interface of YSc₀.₂₅In₀.₇₅O₃ with Na₀.₅Ag₀.₅TaO₃ on Sr₀.₅Pb₀.₅TiO₃(001) by a dielectric-dependent hybrid + SOC (remark: this method failed a lab check: barrier for electrons) => conduction band discontinuity ΔEc (positive if higher in the second layer) -1.77 eV
AgF2 (P41212) by HSE06 hybrid DFT => average altermagnetic spin splitting (HSE06) 0.082 eV
monoclinic NaCrP₂Se₆ (C2, #5) by r²SCAN+rVV10 => θCW 67 K
monoclinic AgGa₂S₃I (Cm, #8) by AK13 (remark: doubtful) => conduction-band effective mass 0.50 m_0
cubic BaLu₂O₄ (Fd3̄m, #227), at 600 K by r2SCAN meta-GGA => third-order anharmonic force in classically sampled thermal configurations as a percent of the harmonic force 22, 100 × τ_4ph⁻¹/τ_total⁻¹ for heat-carrying modes 6, percentage contribution of tunneling to thermal conductivity 14
monoclinic ordered TiTe₀.₅Se₁.₅ (C2/m, #12) by r²SCAN+rVV10 => nearest-neighbour bond length d(Ti–Se) 2.51 Å, nearest-neighbour bond length d(Ti–Te) 2.78 Å
orthorhombic tantalum disilicide (Cmcm, #63) by r²SCAN+SOC => atomic volume 15 Å³ per atom; vs experiment: TaSi2 (P6422): volume = 14.47 Å³/atom (diffraction)
tetragonal Ni₅Zn₂As (I4/mmm, #139) by r2SCAN meta-GGA => mean Bader charge on nickel atoms -0.06 e, mean Bader charge on zinc atoms 0.23 e, mean Bader charge on arsenic atoms -0.19 e
Fd-3m MgSc2S4(110) on F-43m GaSb(110) by r²SCAN+rVV10 with HSE06 band edges => valence band discontinuity ΔEv (positive if higher in the film) -2.53 eV, conduction band discontinuity ΔEc (positive if higher in the film) -0.537 eV
orthorhombic Sc₆IrZn₅ (Cmmm, #65) by r2SCAN meta-GGA => electronic DOS at the Fermi energy 0.56 per eV per atom
orthorhombic Y₂NiP (Amm2, #38) by DFT (PBEsol) => electron-phonon resistivity at 300 K 77 μΩ-cm
rhombohedral MgNi₂IrO₆ (R3, #146), at 600 K by r²SCAN+U => cutoff frequency for 50% of the phonon heat transport in 100 nm grains 86 cm-1, cutoff frequency for 90% of the phonon heat transport in 100 nm grains 149 cm-1